First-principles data

Formula, Space group, Case, Functional, Result, measured
BiScO3, C2/c, -, r2SCAN, average volume per atom 13.8 A^3/atom, BiScO3 (C2): volume = 13.73 Å³/atom (diffraction)
tetragonal Mn₃Pt, I4/mmm, -, r2SCAN, mean atoms-in-molecules (AIM) charge on Mn 0.56 e; mean atoms-in-molecules (AIM) charge on Pt -1.67 e, -
rhombohedral Tl₂Pb(SeO₄)₂, R-3m, -, r²SCAN+rVV10, B/G 3.34; longitudinal sound velocity 3.02 km s⁻¹; shear wave velocity 1.40 km s⁻¹; Debye-averaged speed of sound 1.58 km s⁻¹; TD 186 K; minimal lattice thermal conductivity (k_min) 0.51 W/(m K), -
rhombohedral Ba₃FeRhO₆, R-3c, -, r²SCAN+U, average volume per atom 15.0 A^3/atom, -
hexagonal TiCoIn, P-62m, -, r2SCAN, interband contribution to ε2 at 0.5 eV 26; interband contribution to ε2 at 0.75 eV 25; interband contribution to ε2 at 1 eV 28; interband contribution to ε2 at 1.25 eV 31; interband contribution to ε2 at 1.5 eV 37; interband contribution to ε2 at 2 eV 30, -
AgMg3Se4, Pm-3m, -, r2SCAN, silver 4d density of states at the Fermi energy per eV per silver atom 0.24; selenium 4p density of states at the Fermi energy per eV per selenium atom 0.24, -
C12H14CoN4O5Se2, P-1, -, r²SCAN+rVV10, E above hull 312 meV atom⁻¹; cohesive energy per atom 4.67 eV/atom; mass density 2.10 g/cc, -
orthorhombic BaSc₄O₇, Pmmn, -, r2SCAN, CBM effective mass 0.56 m0, -
TiVCo2, P4/mmm, -, r2SCAN, reflectance (λ = 450 nm) 55 %; reflectance (λ = 550 nm) 52 %; reflectance (λ = 633 nm) 50 %; reflectance (λ = 650 nm) 50 %, -
trigonal Ba₂CaTe₃, P-3m1, "N_Te center, site 2d at 1/3 2/3 0.86", r²SCAN+rVV10 with HSE06 band edges, unpaired-electron count n_unp at a net charge of +2 1; unpaired-electron count n_unp at a net charge of +1 0.00; unpaired-electron count n_unp at a net charge of 0 1; unpaired-electron count n_unp at a net charge of -1 0.00, -
tetragonal Ti₂WAl, P4/mmm, -, HSE06, lowest q = 0 optical phonon frequency ν_opt (minus sign if imaginary) 188.3 cm-1, -
tetragonal CsNa₂CrS₄, I-42m, -, r²SCAN+rVV10, in-plane (ab) electron effective mass 1.8 m0; electron effective mass along c 2.4 m0, -